Sc2Te3 (space group P-31c), temperature: 300 K | r²SCAN+rVV10 | 50% quantile of the κ_L-weighted phonon frequency distribution 38 cm^-1 | 90% quantile of the κ_L-weighted phonon frequency distribution 76 cm^-1
MnTeI (space group Pmmn) | r²SCAN+rVV10 | n(Mn 3d) per atom summed over filled states 5.4 | occupied Mn 3d band center relative to the Fermi level -3.65 eV | n(Te 5s) per atom summed over filled states 1.9 | occupied Te 5s band center relative to the Fermi level -11.25 eV | n(Te 5p) per atom summed over filled states 4.6 | occupied Te 5p band center relative to the Fermi level -2.82 eV
NaNbO3 (space group Pnma) | DFT (r2SCAN) | mean atomic volume 12.9 Å³/atom [measured: NaNbO3 (Pbcm): volume 11.92 Å³/atom (diffraction)]
Ti–O glass (33.3 at.% Ti and 66.7 at.% O), Sn at the Ti position, ⟨…⟩ over sites | hybrid DFT (HSE06) (remark: this method failed its lab check; a learned potential made the glass; the carrier often lies away from the defect) | (0/+1) defect level above the top of the valence band 1.08 eV | (0/+1) defect level below the bottom of the conduction band 3.16 eV | (−1/0) defect level above the top of the valence band 3.58 eV | (−1/0) defect level below the bottom of the conduction band 0.66 eV | (−2/−1) defect level above the top of the valence band 3.81 eV | (−2/−1) defect level below the bottom of the conduction band 0.43 eV
Tl2Au2I3Br5 (space group P1), +1.5% isotropic strain within the (001) plane | hybrid DFT (HSE06) | calculated band gap 1.09 eV
BaMgZn (space group P4/nmm) | DFT (PBEsol) | VRH shear modulus G 8.85 GPa | VRH Young's modulus 23.19 GPa | elastic stiffness coefficient c11 34.98 GPa | elastic stiffness coefficient c12 20.33 GPa | elastic stiffness coefficient c13 17.64 GPa | elastic stiffness coefficient c33 18.59 GPa
Sc3RuPt2Ge3 (space group Amm2) | DFT (r2SCAN) | EFG asymmetry parameter η at the Ru site 0.76
ZnInON (space group Pmc21), (110) surface, ending in ZnInON over ZnInON, from the bulk band edges | hybrid DFT (HSE06) | surface electron affinity χ 4.81 eV
LiNiSbO4 (space group P4122) | hybrid DFT (HSE06) | calculated band gap 3.95 eV
VWO4 (space group C2/m) | DFT (r2SCAN) | mean atomic volume 10.6 Å³/atom
YFeO3 (space group P63cm) | r²SCAN+U, with HSE06's ε∞ | static dielectric constant κ 14.4
TaTiO4 (space group Cmmm) | PBEsol+U | strongest infrared line wavenumber 242 cm^-1 | absolute infrared intensity of the most intense band 2398 km/mol | total IR intensity 9035 km/mol | highest polar LO phonon frequency 800 cm^-1
double perovskite Ba2NaIO6, electrons in the conduction band | HSE06 + spin-orbit coupling | Seebeck coefficient (1e+18 cm⁻³ doping, 300 K) -402 μV/K | Seebeck coefficient (1e+19 cm⁻³ doping, 300 K) -211 μV/K | Seebeck coefficient (1e+20 cm⁻³ doping, 300 K) -68 μV/K
mullite-type Mn2BiO5 | r²SCAN+U | largest phonon frequency in the Brillouin zone 683 cm^-1 | phonon band center 358 cm^-1 | Debye temperature Θ_D based on the mean phonon frequency ⟨ω⟩ 687 K | largest frequency gap in the phonon band structure 0 cm^-1 | vibrational zero-point energy 66.6 meV atom⁻¹ | heat capacity per unit mass at constant volume and 298 K 0.382 J/g·K
ZnAs2O4 (space group P21/c), holes | HSE06 + spin-orbit coupling | Seebeck coefficient (1e+18 cm⁻³ doping, 300 K) 705 μV/K | Seebeck coefficient (1e+19 cm⁻³ doping, 300 K) 506 μV/K | Seebeck coefficient (1e+20 cm⁻³ doping, 300 K) 309 μV/K | Seebeck coefficient (1e+21 cm⁻³ doping, 300 K) 120 μV/K
ZnCoSr2N (space group P4/mmm) | DFT (r2SCAN) | mean atomic volume 21.2 Å³/atom
amorphous Zr1O1.22N0.52 on 4H-SiC | r²SCAN with hybrid band edges (remark: a learned potential made the glass; this method failed a lab check: barrier for electrons) | conduction-band offset ΔE_c (Zr1O1.22N0.52 minus 4H-SiC) -0.390 eV
C (space group Fd-3m), O on C's site next to P on C's site | hybrid DFT (HSE06) | (+1/+2) defect level above the top of the valence band 0.63 eV | (+1/+2) defect level below the bottom of the conduction band 4.67 eV | (0/+1) defect level above the top of the valence band 2.15 eV | (0/+1) defect level below the bottom of the conduction band 3.16 eV | (−1/0) defect level above the top of the valence band 2.63 eV | (−1/0) defect level below the bottom of the conduction band 2.68 eV
CrTlRb2F6 (space group Fm-3m) | hybrid DFT (HSE06) | magnitude of the largest Cr magnetic moment within atomic spheres 2.43 μB
Lu5Re2O12 (space group C2/m) | DFT (r2SCAN) | size of the spin moment per rhenium atom with spin-orbit interaction included 0.22 μB
CSe2 (space group P-3m1) | mBEEF | density of states N(E) averaged over approximately E_F ± 0.2 eV 0.601 states/eV per atom | mean Fermi velocity ⟨v_F⟩ 6.027 10⁵ m/s
MnYKS3 (space group Cmcm) | r²SCAN+rVV10 | conduction-band effective mass 3.00 m_e
ZrMgN2 (space group I4_1/amd) | the RPA on formation and cohesion (on r²SCAN's orbitals) | RPA cohesive energy 5.74 eV per atom
perovskite HfBaS3 | DFT (r2SCAN) | electron effective mass along b 0.31 m_e | effective electron mass in the a direction 0.91 m_e | m_e* along c 1.3 m_e